compound  symmetry  system  functional  remark  result  observed
Os₂VAl  Fm3̄m  -  r2SCAN, harmonic  -  lowest optical phonon at Γ (negative if imaginary) by r2SCAN 200 cm⁻¹; highest phonon at Γ without the LO shift by r2SCAN 356 cm⁻¹; lowest phonon among the waves that double the cell (negative if imaginary) by r2SCAN 123 cm⁻¹; most imaginary phonon (negative, or 0 if there is none) by r2SCAN 0 cm⁻¹; top of the phonon spectrum by r2SCAN 415 cm⁻¹; mean phonon frequency by r2SCAN 225 cm⁻¹  -
SiAsH  R3̄  -  r2SCAN+rVV10  -  density 3.28 g/cm³; cohesive energy 3.44 eV/atom  -
alpha-Ti  P6₃/mmc  -2.4% biaxial strain in the (0001) plane, other dimensions held  PBEsol  -  resistivity at 300 K 42.8 μΩ cm  unstrained Ti (P63/mmc): resistivity 42 μΩ cm (293 K, handbook value)
LuRu2In  Fm-3m  -  r2SCAN  -  density 11.82 g/cm³; energy above competing phases 130 meV/atom; cohesive energy 5.07 eV/atom; states at Fermi level 1.22 per eV per atom  -
zincblende ZnS  -  at 5 GPa  PET-OMAD-S (machine-learned potential)  -  volume 18.1 Å³/atom  ZnS (F-43m) at ambient pressure: volume 19.84 Å³/atom (diffraction)
CsAu(IO3)4  C2  -  HSE06  -  calculated least direct gap 3.71 eV  band gap 2.6 eV
HfTiCo6Be2B2  P6/mmm  no spin  r2SCAN  -  bulk modulus 220 GPa  -
TiAl2  P-3m1  -  PBEsol  without LO-TO splitting  highest zone-center phonon 299 cm-1  -
Pu₂Pt₃Si₅  Ibam  -  r2SCAN  -  density 11.65 g/cm³; energy above competing phases -49 meV/atom; cohesive energy 5.62 eV/atom; states at Fermi level 0.49 per eV per atom  -
cubic CdF₂  -  -  MS2  -  volume 13.0 Å³/atom  volume 13.03 Å³/atom (diffraction)
D019 VCo₃  P6₃/mmc  -  PBE  -  shear modulus 138 GPa; Young's modulus 349 GPa  -
YSc₃Sb₄  Pm3̄m  -  PET-OMAD-S (machine-learned potential)  -  transverse speed of sound in a polycrystal 2.477 km/s; elastic Debye temperature 278.6 K  -